Calculated properties

TlNiCl3 [R-3m, rhombohedral] | r2SCAN+rVV10 | largest local moment 1.57 μ_B | volume magnetization μ0M 0.00 T | energy gain of the FM state over the most stable alternative spin configuration -83 meV per magnetic atom
MnIrB4 [Pmm2, orthorhombic] | r2SCAN+rVV10 | largest local moment 1.41 μ_B | volume magnetization μ0M 0.00 T | magnitude of the spin polarization at the Fermi level 0.0 % | energy gain of the FM state over the most stable alternative spin configuration -55 meV per magnetic atom
rock-salt CrS | r2SCAN | largest local moment 3.46 μ_B | volume magnetization μ0M 0.00 T | magnitude of the spin polarization at the Fermi level 0.0 % | energy gain of the FM state over the most stable alternative spin configuration -72 meV per magnetic atom [measured: CrS (C2/c): ordered moment 3.4 μB (for Cr, 77 K)]
Fe(OH)3·H2O [Pc] | r2SCAN+U+rVV10 | largest local moment 4.00 μ_B | volume magnetization μ0M 0.00 T | energy gain of the FM state over the most stable alternative spin configuration -111 meV per magnetic atom
Mn2PdH [I-4m2, tetragonal] | r2SCAN (remark: the magnetic order is undecided) | largest local moment 3.24 μ_B | volume magnetization μ0M 1.98 T | magnitude of the spin polarization at the Fermi level 36 % | energy gain of the FM state over the most stable alternative spin configuration 2 meV per magnetic atom
BaNiS2 [P4/nmm] | r2SCAN+rVV10 | largest local moment 1.01 μ_B | volume magnetization μ0M 0.00 T | energy gain of the FM state over the most stable alternative spin configuration -52 meV per magnetic atom
CaTiFe4P4 [P4/mmm, tetragonal] | r2SCAN+rVV10 | largest local moment 0.34 μ_B | volume magnetization μ0M 0.00 T | magnitude of the spin polarization at the Fermi level 0.0 % | energy gain of the FM state over the most stable alternative spin configuration 0.0 meV per magnetic atom
Hg2Mn2OF6 [Fd-3m] | r2SCAN (remark: the magnetic order is undecided) | largest local moment 3.91 μ_B | volume magnetization μ0M 0.71 T | magnitude of the spin polarization at the Fermi level 67 %
Ba3N4 [C2, monoclinic] | r2SCAN | largest local moment 0.02 μ_B | volume magnetization μ0M 0.02 T | magnitude of the spin polarization at the Fermi level 0.0 %
ScCo3C [P6_3/mmc, hexagonal] | r2SCAN | largest local moment 1.12 μ_B | volume magnetization μ0M 0.02 T | magnitude of the spin polarization at the Fermi level 4 % | energy gain of the FM state over the most stable alternative spin configuration -11 meV per magnetic atom
CeOs2B2 [I4/mmm, tetragonal] | r2SCAN | largest local moment 0.76 μ_B | volume magnetization μ0M 0.00 T | magnitude of the spin polarization at the Fermi level 0.0 % | energy gain of the FM state over the most stable alternative spin configuration -6 meV per magnetic atom
Ag2TcI6 [R-3, rhombohedral] | r2SCAN+rVV10 | largest local moment 2.21 μ_B | volume magnetization μ0M 0.00 T | energy gain of the FM state over the most stable alternative spin configuration -24 meV per magnetic atom
Lu2CoBe2B6 [Cmmm, orthorhombic] | r2SCAN (remark: the magnetic order is undecided) | largest local moment 0.63 μ_B | volume magnetization μ0M 0.06 T | magnitude of the spin polarization at the Fermi level 4 % | energy gain of the FM state over the most stable alternative spin configuration 0.0 meV per magnetic atom
tetragonal Tl2Ba2CuO6 | r2SCAN | largest local moment 0.46 μ_B | volume magnetization μ0M 0.00 T | magnitude of the spin polarization at the Fermi level 0.0 % | energy gain of the FM state over the most stable alternative spin configuration -38 meV per magnetic atom
CsNiF3 [R-3m, rhombohedral] | r2SCAN | largest local moment 1.70 μ_B | volume magnetization μ0M 0.00 T | energy gain of the FM state over the most stable alternative spin configuration -29 meV per magnetic atom [measured: CsNiF3 (P63/mmc): ordered moment 2.26 μB (for Ni, neutron diffraction); CsNiF3 (phase not stated): saturation moment per atom 0.12 μB (4.2 K, not the form ordering near 2.7 K)]
NiF3 [R-3, rhombohedral] | r2SCAN+U | largest local moment 1.68 μ_B | volume magnetization μ0M 0.27 T | energy gain of the FM state over the most stable alternative spin configuration 10 meV per magnetic atom
inverse trirutile Cr2WO6 | r2SCAN | largest local moment 2.36 μ_B | volume magnetization μ0M 0.00 T | energy gain of the FM state over the most stable alternative spin configuration -23 meV per magnetic atom [measured: ordered moment 2.14 μB (for Cr, 4.2 K)]
AgAlCl5 [C2/m, monoclinic] | r2SCAN+rVV10 | largest local moment 0.38 μ_B | volume magnetization μ0M 0.00 T | energy gain of the FM state over the most stable alternative spin configuration -3 meV per magnetic atom
layered Li2MnO3 [C2/m] | r2SCAN | largest local moment 2.48 μ_B | volume magnetization μ0M 0.00 T | energy gain of the FM state over the most stable alternative spin configuration -1 meV per magnetic atom [measured: ordered moment 2.345 μB (for Mn, 6 K, neutron powder diffraction)]
K2CrS2 [Immm, orthorhombic] | r2SCAN | largest local moment 3.36 μ_B | volume magnetization μ0M 0.00 T | energy gain of the FM state over the most stable alternative spin configuration -4 meV per magnetic atom
MnCoAs [Pnma, orthorhombic] | r2SCAN | largest local moment 3.76 μ_B | volume magnetization μ0M 1.25 T
RbNaFe2O4 [I-4, tetragonal] | r2SCAN | largest local moment 3.51 μ_B | volume magnetization μ0M 0.00 T | energy gain of the FM state over the most stable alternative spin configuration -420 meV per magnetic atom
LiCr2O4 [Imma, orthorhombic] | r2SCAN | largest local moment 2.31 μ_B | volume magnetization μ0M 0.00 T | energy gain of the FM state over the most stable alternative spin configuration -19 meV per magnetic atom
12R-BaFeO3 [R-3m] | r2SCAN+U | largest local moment 3.67 μ_B | volume magnetization μ0M 0.45 T | magnitude of the spin polarization at the Fermi level 100 % | energy gain of the FM state over the most stable alternative spin configuration -18 meV per magnetic atom [measured: BaFeO3 (cubic perovskite, Pm-3m): saturation moment per atom 0.7 μB (powder, in a saturating field, magnetisation)]